Computed values

(101)-oriented Ba4CaMg surface (P4/mmm), terminated by Ba over Ba and CaMg
functional: r2SCAN meta-GGA
surface energy: 0.42 J/m²

La8MgAg2 (C2/m)
functional: r2SCAN meta-GGA
mean Bader atomic volume of lanthanum: 32.6 Å3
mean Bader atomic volume of magnesium: 32.9 Å3
mean Bader atomic volume of silver: 33.6 Å3

(10-10)-oriented ZrNb3Sn2C2 surface (P3m1), terminated by Sn (out of ZrNbSn) over 2 Nb (out of Nb2Sn) and 2 C and, on the other side, terminated by Sn (out of Nb2Sn) over ZrNb (out of ZrNbSn) and 2 C
functional: r2SCAN meta-GGA
average surface formation energy: 1.63 J/m²
mean direction-averaged surface stress (tensile positive): 2.3 N/m

Sr3PbS4 (Pm-3m)
functional: DFT (PBEsol)
V/N: 26.4 A^3/atom

C61H6N5Si28 glass (mass density 2.060 g cm⁻³)
functional: r²SCAN+rVV10
remark: a learned potential made the glass
minimum thermal conductivity κ_min at 300 K from the Cahill model: 1.4 W/m-K
high-temperature amorphous limit of thermal conductivity (Cahill–Pohl): 2.0 W/m-K
longitudinal speed of sound: 8.96 km s⁻¹
S-wave velocity: 5.30 km s⁻¹

ZnH2 (I-42d)
functional: r2SCAN meta-GGA
magnetic moment: 0.00 Bohr magnetons per atom

TiAs2S6 (R3), (0001) biaxial strain, ε = +1.5%
functional: BEEF-vdW
softest optical mode frequency at q = 0 (negative if unstable): 88.72 cm^-1

amorphous SiO2/HfO2 stack with an oxide layer whose cations are 50% technetium and 50% titanium
functional: r2SCAN meta-GGA
remark: a learned potential made the glass
V_t shift: -0.186 V
added thickness: 4.29 Å
excess energy per cation over the crystalline oxide: -0.008 eV

AgBiPdSe3 (P212121)
functional: r²SCAN+rVV10 shifted to the HSE06 gap
calculated absorption threshold measured from the band-gap energy: 0.23 eV
optical absorption edge at 10 μm⁻¹ (direct transitions only): 1.45 eV
coefficient of direct absorption for 589 nm light: 40 per μm
ideal solar conversion efficiency of a 0.5 micron thick PV cell without phonon-assisted absorption: 25.7 %

LiPrSn (P63mc)
functional: r2SCAN meta-GGA
nearest-neighbour bond length d(Li–Sn): 2.76 Å
nearest-neighbour bond length d(Li–Pr): 3.24 Å

La3Ag4Sn2 (C2/m)
functional: r2SCAN meta-GGA
electric field gradient (EFG) V_zz at tin nuclei: 1.33 ×10²¹ V/m²
asymmetry parameter η of the Sn EFG tensor: 0.61

KCrSe2 (R-3m), absolute temperature 300 K
functional: r2SCAN meta-GGA
cutoff frequency for 50% of the phonon heat transport: 87 cm^-1
cutoff frequency for 90% of the phonon heat transport: 145 cm^-1

Cs2CaZn2Te4 (C2/m)
functional: PET-OMat-S (machine-learned potential)
softest optical mode frequency at q = 0 (negative if unstable): 38.86 cm^-1

PdIr2F9 (P321)
functional: r2SCAN meta-GGA
volumetric mass density: 6.73 g cm⁻³
decomposition energy (negative if stable): 46 meV atom⁻¹
cohesive energy E_c: 3.71 eV/atom

V2Rh2Au (P4/mbm)
functional: r2SCAN meta-GGA
ΔE_f: -0.28 eV/atom

Li2PbThBr8 (P-1)
functional: r²SCAN+rVV10
convex hull distance ΔE_hull: 58 meV atom⁻¹
cohesive energy E_c: 3.65 eV/atom
volumetric mass density: 4.68 g cm⁻³
SOC-corrected formation energy: -1.582 eV/atom

K2NaUBr6 (P2_1/c)
functional: r²SCAN+U
mean net atomic charge of K from Bader analysis: 0.87 e
mean net atomic charge of Na from Bader analysis: 0.88 e
mean net atomic charge of U from Bader analysis: 2.02 e
mean net atomic charge of Br from Bader analysis: -0.77 e

orthorhombic Ca2Ge, vanadium-on-Ca substitution, 4c site (0.15, 0.25, 0.58)
functional: r²SCAN with HSE06 band edges
ZPL energy for electron capture by the +1 charge state: 0.58 eV
reorganisation energy λ for electron capture by a centre of charge +1: 0.22 eV
mean phonon energy ħω for electron capture at q = +1: 18 meV
lower bound to the Huang-Rhys S factor for electron capture at a centre in charge state +1: 12.0
classical electron capture barrier for charge state +1: 0.15 eV
E_em (radiative e⁻ capture, initial charge +1): 0.36 eV

Y2O3 (P21/m)
functional: r2SCAN meta-GGA
K_0: 151 GPa
measured: Y2O3 (C-type cubic bixbyite, Ia-3): bulk modulus = 147 GPa (powder, high-pressure XRD)

Rb2Cd3O4 (C2/c)
functional: r²SCAN shifted to the HSE06 gap
calculated absorption threshold measured from the band-gap energy: 0.03 eV
optical absorption edge at 10 μm⁻¹ (direct transitions only): 2.96 eV
coefficient of direct absorption for 589 nm light: 1.3 per μm
ideal solar conversion efficiency of a 0.5 micron thick PV cell without phonon-assisted absorption: 20.4 %

Sc2O3 (P63mc), at 12 GPa
functional: CHGNet 0.3.0 (machine-learned potential)
V/N: 10.6 A^3/atom
measured: Sc2O3 (Ia-3) at ambient pressure: volume = 11.96 Å³/atom (diffraction)

Y4MgNi (F-43m)
functional: r2SCAN meta-GGA
volumetric mass density: 4.52 g cm⁻³

Rh4CuGa3 (R-3m)
functional: r2SCAN meta-GGA
C11: 343 GPa
C12: 160 GPa
C13: 141 GPa
C33: 351 GPa
C44: 81.0 GPa
C14: -20.3 GPa

KPSe2S (Immm)
functional: r²SCAN+rVV10
convex hull distance ΔE_hull: 22 meV atom⁻¹
cohesive energy E_c: 3.25 eV/atom
volumetric mass density: 3.12 g cm⁻³

CaCuScSe3 (Cmcm)
functional: r2SCAN meta-GGA
average electron effective mass: 0.84 m₀

ZnSnF6(01-12) [R-3] grown on Ta2O5(100) [C2/c]
functional: r²SCAN+rVV10
work of separation: 0.87 J/m²
minimum atom–atom distance between film and substrate: 2.02 Å
interfacial dipole energy: 1.60 eV

SrCa(O2)2 (C2), holes
functional: HSE06 + SOC
300 K Seebeck coefficient when doped to 1e+18 carriers per cubic centimeter: 581 μV/K
300 K Seebeck coefficient when doped to 1e+19 carriers per cubic centimeter: 384 μV/K
300 K Seebeck coefficient when doped to 1e+20 carriers per cubic centimeter: 196 μV/K
300 K Seebeck coefficient when doped to 1e+21 carriers per cubic centimeter: 82 μV/K

ZnBe2Se3 (I-4m2), temperature: 300, grain: 20
functional: Boltzmann equation in PET-MAD, on a structure that the potential relaxed and DFT didn't
κ_C/(κ_P + κ_C) at 300 K (phonon BTE, ML potential): 0.23 %
relative contribution of four-phonon processes to the scattering of heat-carrying modes at 300 K, from the Boltzmann transport equation with a machine-learned potential: 6.6 %
phonon mean free path at 50% cumulative lattice thermal conductivity at 300 K (BTE, machine-learning potential): 171.5 nm
a-axis lattice thermal conductivity at 300 K (BTE, machine-learned potential): 31.11 W/m-K
lattice thermal conductivity κ_b at 300 K from BTE calculations with an ML potential: 31.11 W/m-K
c-axis κ_lat at 300 K from Boltzmann transport with a machine-learned force field: 17.57 W/m-K

Sc2MnSi3 (P6_3/mmc)
functional: r2SCAN meta-GGA
saturation magnetization: 0.087 T
spin polarisation at the Fermi level: -5 %

La2RhIn3 (Pmm2)
functional: r2SCAN meta-GGA
density of states at the Fermi level: 0.70 per eV per atom

La2OS2 (Pnma), absolute temperature 600 K
functional: r2SCAN meta-GGA
median free path ℓ of the phonons that carry heat: 13 nm
median group velocity v_g of the heat carriers: 2.2 km s⁻¹
median lifetime of the phonons responsible for heat conduction: 5.7 ps

Cu2InAlTe4 (I-4), Si-on-Al substitution (SiAl)
functional: r²SCAN+rVV10 with HSE06 band edges
number of unpaired electrons in the +1 charge state: 0.00
number of unpaired electrons in the 0 charge state: 1
number of unpaired electrons in the -1 charge state: 0.00